DFT results

Formula	Space group	System	Method	Remark	Result	measured
orthorhombic Y₆Ni₂Cu	Immm	-	r²SCAN	-	bulk resistivity times mean free path along the axis where the product is largest 61.2 ×10⁻¹⁶ Ω m²	-
hexagonal LaPt₂In	P6₃/mmc	-	r²SCAN	-	incompressibility 106 GPa	-
HfZr3O8	I-42m	-	r²SCAN	-	cohesive energy including spin-orbit coupling 7.52 eV atom⁻¹	-
V5Al3	I4/mmm	-	r²SCAN	-	average net Bader charge per V atom 0.16 e; average net Bader charge per Al atom -0.27 e	-
wurtzite ZnSe	P6₃mc	-	r²SCAN	-	effective hole mass parallel to the ab plane 0.85 m_0; c-axis hole mass mh,c 1.3 m_0	ZnSe (F-43m): hole mass 0.6 m_e (density-of-states); ZnSe (phase not stated): hole mass 0.6 m_e (300 K, zincblende and wurtzite not distinguished)
orthorhombic HfZn₅	Cmmm	-	MACE-MPA-0 (machine-learned potential)	-	volume per atom 15.9 A^3/atom	-
NiPt	P2/m	+2% uniaxial strain along [001]	HISS	-	net magnetization 0.72 μ_B/atom	unstrained Ni0.5Pt0.5 (alloy, Fm-3m): saturation moment per atom 0.22 μB (average moment per atom)
hexagonal Cr₄AlGeC₂ (0001) surface	P-6m2	-	r²SCAN	-	work function φ 5.17 eV	-
Zr4SbAs2P	P-6m2	-	r²SCAN	-	real part of the dielectric constant at a wavelength of 633 nm -3.1; Im(ε) at 633 nm 17	-
orthorhombic In₂AlBAs₄	Amm2	-	TPSSh	-	volume per atom 23.1 A^3/atom	-
tetragonal TiNiPt₂	P4/mmm	-	r²SCAN	-	real part of the dielectric constant at a wavelength of 633 nm 12; Im(ε) at 633 nm 45	-
cubic AuCr₂S₄	Fd-3m	-	r²SCAN	-	electronic density of states N(EF) with SO coupling 0.37 per eV per atom	-
In6PAs4Sb	Pmm2	-	PET-OMAD-S (machine-learned potential)	without LO-TO splitting	maximum zone-center phonon frequency (no LO-TO splitting) 296 1/cm	-
La6In2NO	Fm-3m	neutral C interstitial, 40-atom cell, from the pure elements	HSE	doubtful: it includes the strain energy of another functional's geometry	defect formation energy 1.11 eV	-
cubic V₆GeSb	Pm-3	-	PBEsol+DMFT	-	largest local d moment surviving at long times in the paramagnet 0.229 μ_B; maximum equal-time d-shell moment 1.898 μ_B	-
monoclinic Bi₂(SO₄)₃	C2/c	CB electrons	HSE06 + spin-orbit coupling	The electrons are so heavy that they may hop rather than move in bands, which the calculation assumes	thermopower S with 1e+18 carriers/cm³ at 900 K -798 μV/K; thermopower S with 1e+19 carriers/cm³ at 900 K -600 μV/K; thermopower S with 1e+20 carriers/cm³ at 900 K -402 μV/K; thermopower S with 1e+21 carriers/cm³ at 900 K -204 μV/K	-
orthorhombic Na₂S₃	Imm2	-	r²SCAN+rVV10	-	density 2.02 g/cm3; crystal binding energy relative to isolated atoms 3.09 eV atom⁻¹	-
Sb5O7I	P21/c	-	optB88-vdW	-	formation energy from the elements -1.34 eV atom⁻¹	-
orthorhombic YScSe₃	Pnma	evaluated at temperature T = 600 K	r²SCAN	-	lattice thermal conductivity along the a axis within a single 100 nm grain 1.0 W/m-K; single-grain lattice thermal conductivity κl (b axis, 100 nm grain) 0.89 W/m-K; c-axis lattice thermal conductivity of a single 100 nm grain 0.79 W/m-K	-
Pd₃B(010)/Ru(0001)	-	-	r²SCAN+rVV10	-	work of separation 3.27 J m⁻²; shortest interatomic distance across the interface 2.62 angstrom; interfacial contact potential -0.766 eV	-
tetragonal ZrSiO₄	I4₁/amd	P_Si-Y_Zr pair	r²SCAN	-	metastable (0/-) level relative to the valence band maximum 5.28 eV; metastable (-/2-) level relative to the valence band maximum 4.79 eV	-
monoclinic KAsBr₄	C2/c	-	HSE	-	calculated energy band gap 3.55 eV	-
tetragonal Hf₂In₄Sn	P4/mbm	-	GGA-PBEsol	-	modulus of rigidity 53 GPa; Young's modulus (Y) 132 GPa	-
orthorhombic Cd₃PbSe₄	Pmmm	-	AM05	-	electronic DOS in a window of about ±0.2 eV centered on the Fermi energy 0.126 states/eV per atom	-
La2Au4Ge3Sb	P-4m2	-	r²SCAN	-	bulk resistivity times mean free path along the axis where the product is largest 33.5 ×10⁻¹⁶ Ω m²	-
tetragonal Ca₃Mg	P4/mmm	-	r²SCAN	-	imaginary part of the interband dielectric function at 3 eV 3.8; imaginary part of the interband dielectric function at 5 eV 2.8	-
PbSiF6	P2/c	-	r²SCAN+rVV10	-	density 6.06 g/cm3; E_compound − E_competing phases 18 meV atom⁻¹; crystal binding energy relative to isolated atoms 4.80 eV atom⁻¹	-
cubic K₂NdIO₆	Fm-3m	-	r²SCAN shifted to the HSE06 gap	4f levels left out	RI (long-wavelength limit) 1.81; clamped-ion dielectric permittivity ε(∞) 3.28; RI at 589 nm 1.84; Abbe number 44; direct absorption onset at α = 1 μm⁻¹ 5.28 eV; calculated excess of the optical onset over the energy gap 1.05 eV	-
monoclinic TlSbP₂Se₆	P2₁	F_Se, lattice site 2a (0.09 0.7 0.23), growth environment most favourable for its incorporation	r²SCAN+rVV10 with HSE06 band edges	-	E_form at the VBM (q = +1) -0.18 eV; E_form at the VBM (q = -1) 2.01 eV	-
tetragonal InGa₄As₅	I-4	-	r²SCAN	-	minimum optical phonon frequency ω_min at the Γ point (imaginary modes negative) 81.35 1/cm; lattice thermal conductivity at room temperature, averaged over x, y and z 21.88 W/m-K; lattice thermal conductivity perpendicular to the c axis at room temperature 21.79 W/m-K; c-axis lattice thermal conductivity at room temperature 22.06 W/m-K; direction-averaged lattice contribution to the thermal conductivity at room temperature with every element isotopically pure 22.08 W/m-K	-
cubic TaTiFe₄	F-43m	lattice fixed to that of HfTiFe₄	PBEsol+DMFT	-	largest local d moment surviving at long times in the paramagnet 0.924 μ_B; maximum equal-time d-shell moment 2.036 μ_B; quasiparticle mass enhancement 2.151	-
orthorhombic Pt₅Zn₂Al (1 0 0) surface	Pbam	10.8 Å slab	r²SCAN+SOC	-	electronic DOS in a window of about ±0.2 eV centered on the Fermi energy 0.461 states/eV per atom	-